First-principles data

Within r2SCAN, YSr2S3 in P-3m1 is found to have a calculated band gap Eg of 0.00 eV.
Within HSE06, cubic TaBiBa2O6 is found to have a calculated band gap Eg of 3.66 eV. Experimentally, TaBiBa2O6 (R-3) has a band gap of 3.2 eV (film, 40 nm, optical absorption).